Calculated properties

MoCoPd6 [P63/mmc, no. 194] | r2SCAN | largest site-resolved magnetic moment 2.41 μ_B | magnetization 0.00 T | absolute DOS spin polarization at EF 0.0 % | energetic preference for ferromagnetism over the lowest-lying alternative ordering -111.7 meV per magnetic atom
PbFCl-type LaSF | PBEsol | lowest optical phonon frequency at Γ (imaginary shown as negative) 89.92 cm-1 | mean κ_lat (T = 300 K) 4.771 W/m-K | κL perpendicular to c at 300 K 4.864 W/m-K | c-axis component of the lattice thermal conductivity tensor at 300 K 4.586 W/m-K | isotopically pure lattice thermal conductivity κ_pure at 300 K, averaged over x, y and z 4.776 W/m-K
SrCoGe2O6 [C2/c] | r2SCAN+U | net magnetization 0.00 Bohr magnetons per atom
AgVF7 [P21, no. 4] | r2SCAN+U | largest site-resolved magnetic moment 0.48 μ_B | magnetization 0.00 T | energetic preference for ferromagnetism over the lowest-lying alternative ordering -54.3 meV per magnetic atom
La2Bi2Ti3O12 [Fmm2, no. 42] | r2SCAN | modulus of elasticity in shear 67 GPa | elastic modulus (E) 165 GPa
rock-salt TaC, -0.8% (001) biaxial strain | PBE | calculated energy gap 0.00 eV
SrBiO2Br [P21/m, no. 11] | PBE | density ρ 5.67 g/cc | atomization energy per atom 4.29 eV per atom
Nb2CS2 [R-3m] | r2SCAN | average volume per atom 16.6 Å^3/atom [expt.: volume 15.76 Å³/atom (diffraction)]
In6AlP2As5 [P1, no. 1], neutral v_In defect (site 6 of 6), 28 atoms/cell | PBEsol | calculated ε(lowest unoccupied) − ε(highest occupied) 0.000 eV
ErBi2O4I [P4/mmm, no. 123] | PBE | density ρ 8.59 g/cc | decomposition energy (negative if stable) -34 meV/atom
SnB3 [R-3m] | PBEsol | lowest optical phonon frequency at Γ (imaginary shown as negative) 137.2 cm-1 | ab-plane electron-phonon resistivity at 300 K 21.16 uOhm cm | phonon-limited resistivity along the c axis at 300 K 8.107 uOhm cm | λep 0.525 | electron MFP at 300 K 12.40 nm
Mn9O8Cl2 [P1, no. 1] | r2SCAN | net magnetization 0.26 Bohr magnetons per atom
Al2GaN3 [Immm] | PBE | average volume per atom 8.9 Å^3/atom
CdI2 [P21/c] | r2SCAN+rVV10 | E_form -0.66 eV per atom [expt.: CdI2 (phase not stated): formation enthalpy -48.4 kcal/mol (298 K)]
Tm2Ag4Zn3 [C2/m, no. 12] | a learned potential, quasi-harmonic to first order, on a structure that the potential relaxed and DFT didn't | average linear thermal expansion coefficient at 300 K (machine-learning potential) 17.0 ×10⁻⁶ K⁻¹ | linear thermal expansivity α averaged over 300–1000 K with a machine-learned force field 17.3 ×10⁻⁶ K⁻¹ | MLIP-predicted mode-averaged Gruneisen parameter at T = 300 K 2.05 | constant-volume temperature derivative of pressure at 300 K from a machine-learned force field 4.56 MPa/K
rutile-type CoF2 | r2SCAN+rVV10 | density ρ 4.70 g/cc | decomposition energy (negative if stable) -224 meV/atom | atomization energy per atom 4.51 eV per atom [expt.: density 4.46 g/cm³ (tetragonal), cohesive energy 4.37 eV per atom (heats of formation)]
Na2LiI3 [Cmc21, no. 36] | r2SCAN+rVV10 | density ρ 3.24 g/cc | decomposition energy (negative if stable) 63 meV/atom | atomization energy per atom 2.75 eV per atom
RbKSn4 [F-43m] | r2SCAN, for the best-conducting or the mean polarisation (remark: above a zero of ε1 at 3.88 eV that is too damped to count) | lowest plasmon energy for the electric field along the most conductive direction or averaged over directions 11.50 eV
HfTi [P-6m2, no. 187] | r2SCAN | calculated energy gap 0.00 eV
MoN [I41md], no spin | r2SCAN | average volume per atom 10.1 Å^3/atom [expt.: MoN (P63mc): volume 10.01 Å³/atom (diffraction)]
CsCl-type SnTe | r2SCAN+rVV10 | flat-surface solar absorptance 37 % | plasmonic quality factor −ε1/ε2 at 633 nm 0.00 | spectral reflectance at 633 nm 45 % | visible light transmission (VLT) at 10 nm film thickness 14 % | reflectance difference between polarizations at 633 nm 0 points
MnAsO2(OH) [Cc, no. 9] | HSE06 | HSE06-calculated average altermagnetic (AM) splitting of opposite-spin bands 0.058 eV
HT-TiPtGe [Pnma], (100) surface | r2SCAN | surface energy 1.86 J/m^2
AlN | PBEsol | average volume per atom 10.5 Å^3/atom [expt.: volume 10.43 Å³/atom (diffraction)]